Calculated properties

## cubic DyAs (dysprosium arsenide) (Fm$\bar{3}$m)
PBE0 results
average volume per atom: 24.4 A^3/atom
experiment: volume = 24.14 Å³/atom (diffraction)